r²SCAN gives Pd₄In₃Sn₃ [Pm] an average volume per atom of 20.5 A^3/atom.
r2SCAN+rVV10 gives Ba₂RhPtBi₄ [Amm2] an average volume per atom of 30.0 A^3/atom.
MACE-MPA-0 (machine-learned potential) predicts that BaSe₂Te [P4̄2₁m] has an average volume per atom of 31.6 A^3/atom.
r2SCAN+rVV10 gives K₂Ce₂InS₆ [C2/m] an average volume per atom of 28.2 A^3/atom.
r²SCAN predicts that bct In has an average volume per atom of 26.3 A^3/atom. In experiments on it, the volume is 26.14 Å³/atom (diffraction).
r²SCAN gives Ti₃MoSi₄ [Pm] (-4.5% isotropic strain within the (001) plane) an average volume per atom of 13.9 A^3/atom.
r2SCAN+U predicts that K₂SrNpO₄ [P2/m] has an average volume per atom of 17.6 A^3/atom.
PET-MAD-S 1.6 (machine-learned potential) predicts that Ge₂SnTe₄ [C2/m] (-0.8% isotropic strain within the (001) plane) has an average volume per atom of 30.3 A^3/atom.
r²SCAN gives Y₄Mg₃ [P6/mmm] an average volume per atom of 29.0 A^3/atom.
r²SCAN predicts that GaPO₄ [C222₁] has an average volume per atom of 14.0 A^3/atom. As measured, it has a volume of 13.89 Å³/atom (diffraction).
PBEsol+D3(BJ) gives CsSrBi [P4/nmm] an average volume per atom of 44.9 A^3/atom.
r2SCAN+D3(BJ)-ATM gives ScAlPAs [R3m] (+1% biaxial strain in the (11-20) plane) an average volume per atom of 24.4 A^3/atom.
HSE gives K6O2Se [P-31m] an average volume per atom of 32.3 A^3/atom.
r2SCAN+rVV10 predicts that RhZrTe₄ [Pmn2₁] has an average volume per atom of 27.7 A^3/atom.
r²SCAN predicts that AgZnSn2As4 [I-4] has an average volume per atom of 26.1 A^3/atom.
r²SCAN predicts that Cd₃InCr₈S₁₆ [R3m] has an average volume per atom of 19.6 A^3/atom.
SCAN+rVV10 gives C15 TaV2 [Fd-3m] (-0.8% biaxial strain in the (111) plane) an average volume per atom of 14.6 A^3/atom. When unstrained TaV2 (Fd-3m) is measured, the volume is 15.29 Å³/atom (diffraction).
r²SCAN gives NpAsS [P4/nmm] an average volume per atom of 21.5 A^3/atom.
HSE06+D3 gives Ag3CuTeS [I41md] an average volume per atom of 20.3 A^3/atom.
GGA-PBEsol gives In₃Al₂B₃P₈ [P222] an average volume per atom of 18.3 A^3/atom.
HSE predicts that Pb₃Bi₂S₆ [Cmcm] (remark: it relaxed far from the starting structure) has an average volume per atom of 26.2 A^3/atom. In experiments on it, the volume is 25.89 Å³/atom (diffraction).
r²SCAN gives Li4B3C9 [Amm2] an average volume per atom of 8.0 A^3/atom.
r2SCAN+rVV10 predicts that CuZnTe2 [R3m] has an average volume per atom of 26.2 A^3/atom.
r²SCAN predicts that Mg₂RhAu₆ [C2/m] has an average volume per atom of 16.9 A^3/atom.
r²SCAN predicts that LuZn2 [Imma] has an average volume per atom of 18.5 A^3/atom.
r²SCAN predicts that LiScAgIn [F-43m] has an average volume per atom of 18.3 A^3/atom.
r²SCAN predicts that Ti3Ta2NbGe4 [Amm2] has an average volume per atom of 16.2 A^3/atom.
r²SCAN gives NaTl₄Np₃O₁₂ [Im3̄m] an average volume per atom of 16.1 A^3/atom.
GGA-PBE gives α-KNO₃ an average volume per atom of 17.0 A^3/atom. In the lab, it shows a volume of 15.96 Å³/atom (298 K, diffraction).
r²SCAN predicts that Ta₃Mn₈Zn [P3m1] has an average volume per atom of 13.9 A^3/atom.
HSEsol+SOC predicts that Y4CoIrPd [P2/m] has an average volume per atom of 21.6 A^3/atom.
r2SCANh gives Cs₇Lu₃Ga₄HfO₁₆ [P4̄] an average volume per atom of 20.7 A^3/atom.